Computed values

HISS predicts that Nb2FeS6 (space group Cm) (Cm ordered phase, 56% dissimilar pairs) (remark: doubtful) has a calculated bandgap of 0.21 eV.

HSE06 predicts that Mg2H3F (space group Cmcm) has a calculated bandgap of 5.36 eV.

DD-RSH-CAM predicts that AuNaSe (space group Cmme) has a calculated bandgap of 3.37 eV.

HSE06 predicts that C10H8CdClN3S (space group P-1) has a calculated bandgap of 3.49 eV.

HSE06 predicts that AgRb2BrF3 (space group Amm2) has a calculated bandgap of 1.80 eV.

HSE06 predicts that ReEu6O12 (space group R-3) has a calculated bandgap of 0.78 eV.

HSE06 gives AlGaAgNaO4 (space group P3m1) a calculated bandgap of 3.25 eV.

HSE06 predicts that BaBO3 (space group P1) has a calculated bandgap of 5.35 eV.

DD-r2SCANH with spin-orbit coupling gives Cd2SeS (space group P3m1) a calculated bandgap of 2.07 eV.

r²SCAN gives Y2Sr3P4 (space group Immm) a calculated bandgap of 0.00 eV.

In the lab, unstrained HfS3 (ZrSe3 type, P21/m) shows an optical gap of 2.8 eV (optical absorption). SCAN0 predicts that HfS3 (space group P2_1/m) (uniaxially strained by +0.5% along [010]) has a calculated bandgap of 2.87 eV.

HISS predicts that β1-UK2F6 has a calculated bandgap of 5.29 eV.

r2SCAN+rVV10 predicts that IrTa9Sb2 (space group P-3) has a calculated bandgap of 0.00 eV.

GW (G0W0 from r2SCAN) predicts that Sr3Li4Ge2N6 (space group C2/m) has a calculated bandgap of 3.77 eV.

HSE06 predicts that NbVS4 (space group Pm) has a calculated bandgap of 1.02 eV.

Experimentally, ZrSe3 (P21/m) has a band gap of 1.1 eV (single crystal, 295 K, optical absorption). r2SCAN+rVV10 gives ZrSe3 (space group Cmcm) a calculated bandgap of 0.56 eV.

When As2Se3 (amorphous) is measured, the optical gap is 1.75 eV (approximate). r2SCAN+rVV10 predicts that As2Se3 (space group C2/m) has a calculated bandgap of 0.75 eV.

HSE06 gives NO2 (space group P21/m) a calculated bandgap of 3.01 eV.

HSE06 gives C7H20Cl3CoN4O5 (space group Pc) a calculated bandgap of 4.48 eV.

r2SCAN+U predicts that Mg3Fe2PdO10B2 (space group Pbam) has a calculated bandgap of 1.24 eV.

HSE06 gives spinel In2ZnO4 a calculated bandgap of 2.95 eV.

r2SCAN+rVV10 gives C12H12Cl12 (space group P-1) a calculated bandgap of 4.75 eV.

HISS predicts that MoMg3N4 (space group C2/m) has a calculated bandgap of 3.44 eV.

mBJ gives Al4PAsSb2 (space group Cm) (uniaxially strained by -1.5% along [001]) a calculated bandgap of 1.51 eV.

As measured, Hf3N4 (I-43d) has a band gap of 1.8 eV (at an unstated temperature, by x-ray absorption and emission). HSE06 with spin-orbit coupling gives cubic Hf3N4 a calculated bandgap of 1.83 eV.

GGA-PBEsol gives Al2PAs (space group P1) a calculated bandgap of 1.21 eV.

r2SCAN+U predicts that LiV2O2F (space group P-3m1) has a calculated bandgap of 1.39 eV.

GLLB-SC predicts that ScAlN2 (space group R3m) (+2% uniaxial strain along [0001]) has a calculated bandgap of 5.42 eV.

HSE06 gives CaVNO2 (space group I4/mcm) (on the lattice of CaTaNO2) (remark: doubtful) a calculated bandgap of 0.39 eV.

HSE06 gives CdTeAt (space group C2/m) a calculated bandgap of 1.53 eV.

GW (G0W0 from HSE06) predicts that POFCl2 (space group P2_1/c) (under 4 GPa pressure) has a calculated bandgap of 9.28 eV.

HSE06 predicts that Cd3SrO4 (space group R-3c) has a calculated bandgap of 1.13 eV.